DFT results

Q: What does HSE06 give for Zn2Mn3O8 [C2/m]?
A: The calculated min. direct gap is 3.10 eV.

Task: estimate the r²SCAN+U result for Cu1 Fe1 O5 Rh2 [Cmc2$_1$, No. 36].
Answer: modulus of rigidity 37 GPa and Young's modulus of elasticity 102 GPa

Q: What does r²SCAN+U give for Gd1 O6 Sr2 W1 [C2/m, No. 12]?
A: The conduction-band density-of-states effective mass is 2.1 m_e, the effective DOS N$_c$ (T = 300 K) is 7.6e+19 cm^-3, the energy difference from the first conduction band to the next with the same spin is 0.17 eV, the effective mass of holes is 4.4 m_e, the DOS effective mass m*$_{DOS}$ (holes) is 7.5 m_e and the N$_V$ (300 K) is 5.2e+20 cm^-3.

Task: estimate the r²SCAN+U shifted to the HSE06 gap result for YMn3(BO3)4 [R3].
Answer: calculated absorption threshold measured from the band-gap energy 0.25 eV, energy at which direct absorption first reaches 10 per micrometre 2.94 eV, α at 589 nm (direct transitions only) 0.00 per μm and ideal solar conversion efficiency of a 0.5 micron thick PV cell without phonon-assisted absorption 7.3 %

Q: What does PBEsol give for Au1 Ga1 Mg2 O4 [I-42m, No. 121] (fixed AgMg$_2$GaO$_4$ cell)?
A: The calculated VBM–CBM gap is 0.00 eV.

Task: estimate the r2SCAN result for B1 C1 Sc1 [P6$_3$/mmc, No. 194].
Answer: free-carrier plasma frequency 4.60 eV, rms electron group velocity at E$_F$ 7.83 ×10⁵ m/s, bulk resistivity × electron mean free path 18.6 ×10⁻¹⁶ Ω m², lowest plasma frequency ω$_p$ 4.58 eV, plasma frequency along the direction where it is highest 4.64 eV and product of bulk resistivity and mean free path (ρ$_{0λ}$) along the optimal axis 17.0 ×10⁻¹⁶ Ω m²

Task: estimate the r2SCAN result for Li1 O4 Si1 Y1 [Pnma, No. 62].
Answer: energy above the convex hull 16 meV per atom, cohesion energy 6.36 eV atom⁻¹ and D$_{calc}$ 3.73 g/cm3

Q: What does r²SCAN + SOC give for Cu1 Na1 O1 [I4/mmm, No. 139] (remark: The holes are so heavy that they may hop rather than move in bands, which the calculation assumes)?
A: The relaxation-time-normalized electrical conductivity of the undoped crystal at 900 K is 0.00066 ×10¹⁸ per Ω m s.

Task: estimate the r²SCAN+rVV10 with HSE06 band edges result for a Ge-on-Te antisite defect in Ge1 Mg1 Te2 [R-3m, No. 166] (growth conditions most conducive to defect formation) (remark: further charges may be stable).
Answer: E$_{form}$ at the VBM (q = -2) 2.11 eV

Q: What does perturbation theory (r²SCAN) give for In4 Se3 [Pnnm, No. 58] (temperature: 600, bands: hse06, carriers: holes, doping: 19)?
A: The high-frequency dielectric constant used as input to AMSET is 12.0.

Q: What does r2SCAN give for Al1 Be16 Li3 Pd4 [P-43m, No. 215]?
A: The calculated VBM–CBM gap is 0.00 eV.

Q: What does r²SCAN+rVV10 give for InBr2Cl [C2]?
A: The B/G is 1.84, the longitudinal wave velocity is 2.55 km s⁻¹, the shear wave velocity is 1.43 km s⁻¹, the average elastic wave velocity v$_m$ is 1.59 km s⁻¹, the Debye temp. is 154 K and the minimal lattice thermal conductivity (k$_{min}$) is 0.32 W/m-K.

Q: What does r2SCAN give for the (101) surface of Be2SnGeP4 [I-4] (ending in half a plane of P over Be, from the bulk band edges)?
A: The surface electron affinity is 3.78 eV.

Task: estimate the rVV10 result for ordered Ta$_{0.5}$Nb$_{0.5}$S$_2$ [P-3m1, No. 164] ((0001) in-plane biaxial strain of -1%).
Answer: V/N 19.5 Å^3/atom

Task: estimate the r²SCAN+rVV10 result for Ag1 F6 Ti1 [C2/m, No. 12].
Answer: D$_{calc}$ 4.09 g/cm3

Task: estimate the SevenNet-l3i5 (machine-learned potential) result for Fe1 Nb1 Ta1 [Fmmm, No. 69] (remark: without LO-TO splitting).
Answer: highest phonon wavenumber at q = 0 (without LO–TO splitting) 211 cm-1

Task: estimate the r²SCAN+rVV10 result for C$_{17}$H$_{19}$ClN$_2$Ti [P-1, No. 2].
Answer: n(N 2p) per atom summed over filled states 3.7, occupied N 2p band center relative to the valence band maximum -3.50 eV, n(H 1s) per atom summed over filled states 0.7, occupied H 1s band center relative to the valence band maximum -5.23 eV, n(Ti 3d) per atom summed over filled states 2.3 and occupied Ti 3d band center relative to the valence band maximum -2.38 eV

Q: What does r2SCAN give for quartz-type BPO4 [P3121]?
A: The shortest B–O bond length is 1.46 angstrom and the shortest P–O bond length is 1.53 angstrom.

Q: What does PBE0 give for a S substitutional on O complexed with a Li substitutional on Ga in β-Ga$_2$O$_3$ [C2/m, No. 12]?
A: The pair binding energy (Li$_\text{Ga}^{0}$ + S$_\text{O}^{2+}$ -> (Li$_\text{Ga}$–S$_\text{O}$)$^{2+}$, energy released on pairing) is 4.23 eV, the pair binding energy (Li$_\text{Ga}^{2-}$ + S$_\text{O}^{2+}$ -> (Li$_\text{Ga}$–S$_\text{O}$)$^{0}$, energy released on pairing) is 2.29 eV and the pair binding energy (Li$_\text{Ga}^{2-}$ + S$_\text{O}^{0}$ -> (Li$_\text{Ga}$–S$_\text{O}$)$^{2-}$, energy released on pairing) is 0.31 eV.

Q: What does r2SCAN give for Cs2Cr2UO9(NO3)2 [P-1]?
A: The n(U 5f) per atom summed over filled states is 2.6, the occupied U 5f band center relative to the valence band maximum is -1.41 eV, the n(N 2p) per atom summed over filled states is 1.8, the occupied N 2p band center relative to the valence band maximum is -7.45 eV, the n(O 2p) per atom summed over filled states is 4.5 and the occupied O 2p band center relative to the valence band maximum is -2.16 eV.

Q: What does SCAN give for Mg1 Mo1 Zr2 [P4/mmm, No. 123]?
A: The N(E) within ~0.2 eV of E$_F$ is 0.890 states/eV per atom and the mean Fermi velocity ⟨v$_F$⟩ is 3.376 10⁵ m/s.

Q: What does r²SCAN and r²SCAN+rVV10 give for Ga1 Se1 [P-6m2, No. 187]?
A: The static ε$_r$ is 9.0.
Measurements on it find a static permittivity of 9.8 (in the basal plane, infrared channel spectra).

Q: What does r2SCAN give for Au3InTiTe4 [P-43m] (remark: signs depend on the cell's orientation)?
A: The d14 coefficient for second-harmonic generation is -145 pm/V.

Task: estimate the B3PW91 result for La1 N2 O1 Ta1 [Fmmm, No. 69].
Answer: calculated E$_g$ (direct) 2.022 eV
Experiment gives La1 N2 O1 Ta1 (alloy, Imma) a band gap of 2.0 eV (optical measurement).

Q: What does r2SCAN give for Ga2 Mg1 Rh2 Sc1 [P-3m1, No. 164]?
A: The average atomic basin volume of scandium from Bader analysis is 11.2 Å^3, the average atomic basin volume of magnesium from Bader analysis is 5.2 Å^3, the average atomic basin volume of rhodium from Bader analysis is 22.8 Å^3 and the average atomic basin volume of gallium from Bader analysis is 16.2 Å^3.

Q: What does r²SCAN+U+rVV10 give for Cl6 Fe2 Hg1 [P2$_1$/c, No. 14]?
A: The shortest Fe–Cl bond length is 2.20 angstrom and the shortest Hg–Cl bond length is 2.43 angstrom.

Q: What does r²SCAN+rVV10 with HSE06 band edges give for a Sn interstitial in O3 Sn1 Ti1 [P2$_1$/m, No. 11] (remark: further charges may be stable)?
A: The FWHM at 300 K of the luminescence from electron capture by a centre of charge +4 is 0.43 eV.

Task: estimate the r2SCAN result for a (100) slab of B4 Sc1 [P4/mbm, No. 127] (terminated by ScB over B).
Answer: γ$_{surf}$ 2.55 J m-2

Task: estimate the r2SCAN result for C3 Si1 V4 [P6$_3$/mmc, No. 194].
Answer: net magnetic moment μ 0.00 μB/atom

Task: estimate the r2SCAN result for Rh1 Sn1 Yb1 [P-62m, No. 189].
Answer: ε″ (interband, 3 eV) 9.7 and ε″ (interband, 5 eV) 6.8

Q: What does HSE06 + SOC give for hole transport in elpasolite BiKCs2F6?
A: The highest power factor normalised by the relaxation time at 300 K is 14 ×10¹⁰ W/(m K² s), the highest power factor normalised by the relaxation time at 600 K is 13 ×10¹⁰ W/(m K² s) and the highest power factor normalised by the relaxation time at 900 K is 11 ×10¹⁰ W/(m K² s).

Task: estimate the r2SCAN result for a neutral Sn vacancy in hexagonal PtSn (Sn-rich growth conditions).
Answer: ΔE$_f$ 2.41 eV